| Formula | Space group | Theory | Remark | Result | observed |
|---|---|---|---|---|---|
| CuAlSn2O6 | #12 | r²SCAN+rVV10 | - | calculated least direct gap 0.64 eV | - |
| Ra3TeSe2 | P-3m1 | HSE06 | - | calculated least direct gap 2.86 eV; calculated band gap with spin-orbit coupling 2.39 eV; calculated least direct gap with spin-orbit coupling 2.59 eV | - |
| CsSc(SeO3)2 | #62 | HSE06+D3 | - | calculated least direct gap 5.92 eV | optical gap 5.2 eV (298 K, UV-vis diffuse reflectance) |
| Rb8Ba6Lu6PdTe7O42 | #148 | HSE06 | - | calculated least direct gap 1.60 eV | - |
| inverse spinel dicobalt titanate | #74 | HSE06 | - | calculated least direct gap 2.32 eV | - |
| AgAuS3 | P21/c | r²SCAN | - | calculated least direct gap 1.04 eV; calculated band gap with spin-orbit coupling 1.00 eV | - |
| Cs2SiF6 (caesium hexafluorosilicate) | #225 | HSE06 | - | calculated least direct gap 9.33 eV; calculated band gap with spin-orbit coupling 9.32 eV | - |
| AcRhF7 | #4 | r²SCAN | - | calculated least direct gap 0.53 eV; calculated band gap with spin-orbit coupling 0.48 eV | - |
| Th3As2N2 | C2/m | HSE06 | - | calculated least direct gap 1.35 eV; calculated band gap with spin-orbit coupling 0.95 eV; calculated least direct gap with spin-orbit coupling 1.12 eV | - |
| KAgFe2Cl8 | #164 | HSE06 | - | calculated least direct gap 3.08 eV | - |
| Co2SiO4 | I-42d | HSE06 | - | calculated least direct gap 4.25 eV | - |
| RhSi3As2 | #1 | HSE06 | - | calculated least direct gap 1.31 eV; calculated band gap with spin-orbit coupling 0.90 eV | - |
| Zn3Al14O24 | #119 | HSE06 | - | calculated least direct gap 5.26 eV; density 4.14 g/cm³; energy above competing phases 53 meV/atom | - |
| Pr3TaO7 | #63 | HSE06 | 4f levels left out | calculated least direct gap 4.97 eV; calculated band gap with spin-orbit coupling 4.91 eV; calculated least direct gap with spin-orbit coupling 4.91 eV | - |
| NaBa2AmO6 | #225 | HSE06 | - | calculated least direct gap 3.78 eV; calculated band gap with spin-orbit coupling 3.40 eV; calculated least direct gap with spin-orbit coupling 3.40 eV | - |
| Sr14Sn3As12 | #146 | HSE06 | - | calculated least direct gap 1.51 eV; calculated band gap with spin-orbit coupling 1.46 eV | - |